CoPdCuSn in P3m1 by DFT-r2SCAN → DOS within ~0.4 eV of EF 0.951 states/eV per atom
NiCo in Pmma, at 9 GPa by DFT-r2SCAN → DOS within ~0.4 eV of EF 0.763 states/eV per atom, spin polarization near the Fermi level -65.96 %, highest spin magnetic moment among all atomic sites 1.982 μB [experimental value: NiCo (alloy, Fm-3m) at ambient pressure: ordered moment = 1.8 μB (for Co, neutron diffuse scattering)]
cubic V3Ir in Fm-3m, no. 225, Vac_V^0 defect (next to 8 V), 32-site supercell by DFT-r2SCAN → DOS within ~0.4 eV of EF 0.714 states/eV per atom
MnFe2Al3 in Cmmm by PBEsol+SOC → DOS within ~0.4 eV of EF 0.707 states/eV per atom, highest spin magnetic moment among all atomic sites 2.516 μB, highest atom-resolved orbital moment mL in absolute value 0.054 μB
Ti2MoSi2 in P4/mbm, W substituting for Mo, 1 in 6 by vdW-DF3-opt1 → DOS within ~0.4 eV of EF 0.507 states/eV per atom
C15 TaV2 in Fd-3m, no. 227, Au_V defect, 1 out of 16 by OFR2 → DOS within ~0.4 eV of EF 0.769 states/eV per atom
In5GaAs2Sb4 in Pm, Ge substituting for Sb (site 4 of 4), 1 in 8 by DFT-r2SCAN → DOS within ~0.4 eV of EF 0.477 states/eV per atom
rhombohedral Ca3FeRuS8 in R3m, no. 160 by DFT (LDA) → DOS within ~0.4 eV of EF 0.530 states/eV per atom, spin polarization near the Fermi level 3.10 %, highest spin magnetic moment among all atomic sites 2.633 μB